DFT results

HfMoTi2N4 (P4mm) by r²SCAN => volume per atom 10.2 A^3/atom
LiIrSn (Cmcm) by r²SCAN => density 9.80 g cm⁻³, cohesive energy per atom 4.30 eV per atom, N(EF) 0.265 per eV per atom
Rh2TiAl (Fm-3m) by GGA-PBEsol => net magnetization 0.00 μB per atom
La3Sb (Pm-3m) by r²SCAN => bulk modulus B 49 GPa
thallous iodide (P63/mmc) by r2SCAN+rVV10 => volume per atom 42.0 A^3/atom [expt.: TlI (Pm-3m): volume = 36.99 Å³/atom (diffraction)]
Nb2FeB2H (P4/mbm) by r²SCAN => largest atomic magnetic moment 1.82 μ_B, saturation magnetic polarisation Js 0.00 T, magnitude of the spin polarization at the Fermi level 0.0 %, energy of the lowest non-ferromagnetic order relative to the ferromagnetic state -46 meV per magnetic atom
CeLaTe6, freestanding sheet, isotropic in-plane strain of +0.5% by GGA-PBEsol (remark: doubtful) => net magnetization 0.08 μB per atom
LuNi4Cd (F-43m) by r²SCAN => volume per atom 13.7 A^3/atom
TaSnTe4 (P2/m), freestanding sheet, 1-layer-thick film by PBE+D3(BJ) => cleavage energy Ecl 0.50 J/m²
NaSrP (P4/nmm) by r2SCAN, with polar phonons by Feynman's polaron => phonon-renormalised electron mass (Fröhlich polaron) 0.465 m_e, Fröhlich polaron mass for holes 0.805 m_e
thallous bromide (I41/a) by r2SCAN+rVV10 => net magnetization 0.00 μB per atom
AuGa2 (Fm-3m) by GGA-PBE => density of states within about 0.4 eV of the Fermi energy 0.325 states/eV per atom
NbSeBr (C2/m) by r2SCAN+D4 => average in-plane me* 0.85 m_e
MgCdSiS4 (I-4) by HSEsol => calculated E_gap 3.87 eV
CePd4Sb12 (Im-3) by r²SCAN => enthalpy of formation -0.32 eV per atom
ordered HgS0.75Se0.25 (Amm2) by GGA-PBE (remark: doubtful) => c lattice constant 12.14 Å
strontium tetraborate (Pmn21) by r²SCAN => density 4.01 g cm⁻³, cohesive energy per atom 6.69 eV per atom [expt.: density = 4 g/cm³]
YBiO2Cl2 (P4/nmm) by HSE => calculated E_gap 3.89 eV
ScMnGa (P4122) by r²SCAN => density 5.52 g cm⁻³, cohesive energy per atom 3.83 eV per atom, N(EF) 0.78 per eV per atom
Hf (Fm-3m) by GGA-PBE => density of states within about 0.2 eV of the Fermi energy 1.497 states/eV per atom, mean Fermi speed 4.432 10⁵ m/s, energy relative to hcp 70.93 meV per atom
YMgPd2 (Fm-3m) by r²SCAN => net magnetization 0.00 μB per atom
Rb2PtC2 (P-3m1) by GGA-PBE => enthalpy of formation -0.13 eV per atom
LiIn4F5 (I4/m) by DD-r2SCANH with spin-orbit coupling => DD-r2SCANH minimum direct gap minus fundamental gap 0.04 eV
BaMn2O3 (Immm), transition: Néel by PBE force theorem => Curie-Weiss temperature ΘCW from force-theorem exchange parameters -1017 K, magnon bandwidth from the magnetic force theorem 104 meV, spin-wave velocity c from force-theorem calculations 38.0 km s⁻¹
CsScSn2O6 (P2/m) by r2SCAN+rVV10 => bulk modulus B 66 GPa
CsBiO2 (C2/c) by r2SCAN, with polar phonons by Feynman's polaron => phonon-renormalised electron mass (Fröhlich polaron) 2.045 m_e
PbYCuSe2S (Cmcm) by r²SCAN => net magnetization 0.00 μB per atom
TaSiC2 (P3m1) by rev-vdW-DF2 => enthalpy of formation -0.02 eV per atom
hR3-calcium disilicide, at 2 GPa by GGA-PBEsol (remark: doubtful) => ωp (basal plane) 2.188 eV
hexagonal lanthanum oxysulphide, (0001) plane strained biaxially by +4.5% by GGA-PBEsol => me* 0.97 m_e
boron antimonide (P63/mmc) by HSE03 => calculated E_gap 0.00 eV
iron trifluoride (R32) by r2SCAN+U => calculated smallest direct band-gap energy Eg,dir 3.90 eV